First-principles data

Formula, Space group, Case, Functional, Remark, Result, experiment
MnPdPt, P4/mmm, -, r²SCAN, -, density ρ 13.36 g/cm^3; energy relative to the most stable decomposition products 54 meV atom⁻¹; cohesive energy (E_coh) 4.81 eV/atom; total density of states (TDOS) at EF 0.27 per eV per atom, -
ScRh3Ir2, R-3m, -, r²SCAN, -, spectrally averaged (700–1350 nm) volume-normalised absorption of a small nanosphere in water 2.3 μm² per μm³; spectrally averaged (400–700 nm) volume-normalised absorption of a small nanosphere in water 12.3 μm² per μm³, -
AlP, Pbca, -, r²SCAN, -, density ρ 2.24 g/cm^3; energy relative to the most stable decomposition products 77 meV atom⁻¹; cohesive energy (E_coh) 4.16 eV/atom, "AlP (F-43m): density = 2.42 g/cm³, cohesive energy = 4.31 eV per atom (with the zero-point energy taken out)"
chalcopyrite GaAlAs2, -, -, r²SCAN, -, magnetic moment 0.00 μB per atom, -
LaNiBC, P4/nmm, (001) surface, RPBE, -, DFT-RPBE adsorption energy E_ads of H -0.28 eV, -
rock-salt MgS, Fm-3m, at 15 GPa, revTPSS, -, computed direct band gap 5.262 eV, -
wurtzite zinc monosulfide, -, +1.5% biaxial strain in the (0001) plane, Stillinger-Weber (force field), without LO-TO splitting, highest phonon wavenumber at q = 0 (without LO–TO splitting) 468 cm⁻¹, "unstrained ZnS (F-43m): highest zone-centre phonon = 278 cm⁻¹ (at 16 K, by Raman scattering)"
Ti5Ni11, Amm2, -, r²SCAN, -, magnetic moment 0.00 μB per atom, -
Ca2ZnP2, I4/mmm, -, PET-OMat-S (machine-learned potential), -, lowest optical-branch frequency at the BZ center (negative for an imaginary mode) 65.70 cm⁻¹, -
Mg2MnSe3, C2/m, -, RPBE, -, largest local spin magnetic moment μ_spin 4.345 μ_B, -
Ba3PbHfO6, R-3c, -, r²SCAN, -, density ρ 7.56 g/cm^3; cohesive energy (E_coh) 5.77 eV/atom, -
CuHS, Pca21, -, r²SCAN+D4, -, "computed smallest direct band-gap energy Eg,dir 0.81 eV", -